formula & space group & case & observed & theory & remark & result \\
\hline
ZnCl2 & I-42d & - & refractive index 1.687 (α, at 589 nm, lower of two principal indices) & r²SCAN, of the electrons alone, at long wavelengths & - & optical birefringence 0.032; index of refraction 1.730 \\
V2SiB2 & Pmmn & no spin & - & PBE & - & bulk modulus K 241 GPa \\
CuGeO3 & No. 10 & - & CuGeO3 (dehydrated dioptase type, R-3): band gap 3.47 eV (powder, 300 K, UV-VIS reflectance) & r2SCAN & - & calculated minimum direct band gap 0.94 eV \\
CaC6 & Pm-3m & - & - & LDA & doubtful: it includes the strain energy of another functional's geometry & E_f 1.95 eV/atom \\
B20 PtAl & - & (001) surface, 9.8-Å-thick slab & - & PBEsol & doubtful: it includes the strain energy of another functional's geometry & surface formation energy 1.66 J/m2 \\
Ir2GaGe & No. 225 & - & - & PBEsol & - & net magnetization 0.00 μB/atom \\
Pb2IBrF2 & No. 99 & - & - & r²SCAN+rVV10 & - & bulk modulus K 36 GPa \\
beta-CuCl & - & - & CuCl (F-43m): band gap 3.4 eV (0 K) & HSE06 & - & calculated minimum direct band gap 2.46 eV \\
Mn5Sb2F30 & P-1 & - & - & r²SCAN+U & - & net magnetization 0.00 μB/atom \\
Bi2Ge2As2Se3 & No. 164 & - & - & r²SCAN+D4 & - & net magnetization 0.00 μB/atom \\
Ca4VO5 & C2/m & - & - & r²SCAN+U & - & density ρ 3.75 g/cc; signed distance to the hull of all other phases (positive above) 26 meV per atom \\
YCu2As2 & No. 62 & - & - & r2SCAN & - & density ρ 6.70 g/cc; signed distance to the hull of all other phases (positive above) 61 meV per atom; cohesive energy 4.22 eV/atom; total density of states (TDOS) at EF 0.37 per eV per atom \\
B4C & No. 166 & - & B4C (rhombohedral, R-3m): formation enthalpy -72 kJ/mol (298 K) & r²SCAN+rVV10 & - & E_f 1.12 eV/atom \\
ZnBe3Te4 & No. 215 & - & - & r2SCAN & - & average volume per atom 24.1 Å³/atom \\
HfTiN2 & P4/nmm & - & - & PET-MAD-S 1.6 (machine-learned potential) & - & frequency of the lowest Γ-point optical mode (negative values denote imaginary frequencies) 94.33 1/cm \\
Pr5Ru3Al2 & No. 199 & - & - & r2SCAN & - & modulus of elasticity in shear 31 GPa; elastic modulus 82 GPa \\
LaLuS2 & No. 123 & - & - & PBEsol & - & average volume per atom 21.8 Å³/atom \\
C & No. 69 & 2D form, number of layers: 1 & - & LDA & doubtful: the reference from which the result counts may be unsound & cleaving energy 0.15 J/m2 \\
211 MAX phase V2AlC & - & - & resistivity 25 μΩ cm (300 K) & r2SCAN & - & bulk resistivity at room temperature 19.3 μΩ-cm \\
LiRaF3 & No. 194 & - & - & r2SCAN & - & E_f -3.73 eV/atom \\
Na3NCl6 & No. 2 & - & - & HSE06 & - & calculated band gap 4.27 eV \\
Pb2TiSnO6 & Pmm2 & at 8 GPa & - & HSEsol & - & calculated band gap 3.64 eV \\
zinc-blende BP & - & under biaxial strain of +3% in the (001) plane, other dimensions fixed & unstrained BP (F-43m): static permittivity 11 & PBEsol & - & static dielectric constant κ 9.4 \\
SrZnSbF & P4/nmm & - & - & HSE06 & - & calculated band gap 0.56 eV \\
Ca2Yb2Sb2O & No. 139 & - & - & r²SCAN+rVV10 & - & bulk modulus K 59 GPa \\
La2CBr2 & R-3m & - & - & rev-vdW-DF2 & - & average volume per atom 28.0 Å³/atom \\
Y2Au2Cd & No. 127 & - & - & PBEsol & - & average linear CTE at 300 K from full quasi-harmonic PBEsol calculations 14.6 ×10⁻⁶ K⁻¹; proportion of the expansion from γ > 0 modes offset by γ < 0 modes at 300 K in PBEsol 2 %; PBEsol thermal expansion mismatch with 21 × 10⁻⁶/K (average linear coefficient at 300 K) 7.6 ×10⁻⁶ K⁻¹ \\
W2MoN3 & P-6m2 & - & - & PBE & - & E_f -0.37 eV/atom \\
PtCu5Al2 & R-3m & at 2 GPa & - & EAM (force field) & - & average volume per atom 12.7 Å³/atom \\
LuO(OH) & Pmn21 & - & - & HSE06 & - & net magnetization 0.00 μB/atom \\
AcSbTe4 & No. 99 & - & - & r²SCAN+D4 & - & calculated band gap 0.00 eV \\
CsCl-type MgTl & - & - & - & PET-OMAD-S (machine-learned potential) & without LO-TO splitting & ω_max(Γ) 151 1/cm \\